compound, symmetry, functional, bulk modulus [GPa], lab value
Mg1 N2 Nb1, No. 141, r²SCAN, 249, -
Ba4AlGe3, Pmm2, r²SCAN, 30, -
Mo2 S1 Se3, No. 187, r2SCAN+rVV10, 52, -
Pd1 Sb2 Ti5, No. 140, SevenNet-l3i5 (machine-learned potential), 115, -
C10H8O6Pb, C2/c, r2SCAN+rVV10, 25, -
Al1 In8 La2, No. 123, r²SCAN, 53, -
Ga2 La1 Sc2, No. 139, GGA-PBEsol, 68, -
Ba1 Mn2 P2, No. 139, LDA, 100, -
F2 O2 Zn1, No. 13, r2SCAN+rVV10, 26, -
Ge1 N4 Sn1 Zn2, No. 82, r²SCAN, 168, -
Al1 Se4 Y5, No. 87, r²SCAN, 72, -
In1 P2 Rb3, No. 2, r2SCAN+rVV10, 18, -
TaMnNi6, P4/mmm, GGA-PBEsol, 225, -
C2H9N4O5P, No. 2, r2SCAN+rVV10, 21, -
H9 Rb2 Tc1, No. 189, r²SCAN, 17, -
ZrMnSi, Pnma, r²SCAN, 128, -
C22H27CoO6Ti, No. 1, r2SCAN+rVV10, 11, -
Ge1 Nb3 O6, No. 193, r²SCAN, 127, -
MgCu5In2, P4/mmm, r²SCAN, 106, -
Ba2Sr2As2O, I4/mmm, r²SCAN, 47, -
Pd1 Pt2 Ta3, No. 123, MACE-MPA-0 (machine-learned potential), 249, -
Au2 In6 Pd3 Pt1, No. 71, PET-OMat-S (machine-learned potential), 98, -
C28H22N4O2, No. 2, r2SCAN+rVV10, 13, -
niobium tin carbide MAX phase, -, r²SCAN, 171, "bulk modulus 180 GPa (211 MAX phase, hexagonal, powder, 300 K, high-pressure synchrotron XRD in DAC)"
Ge4 La1 Pt2 Sr1, No. 38, r²SCAN, 93, -
H4 Li4 Rh1, No. 87, r²SCAN, 42, -
BaMgIrO6, P312, r²SCAN, 72, -
Hf1 Pt6 Sb1, No. 123, r²SCAN, 220, -
Ba1 Mn2 O3, No. 71, r2SCAN+U, 112, -
C4H6FKN2O6S, No. 2, r2SCAN+rVV10, 23, -
Co6GeSi, P4/mmm, r²SCAN, 202, -
MgHgTe2, Pmn21, GGA-PBEsol, 36, -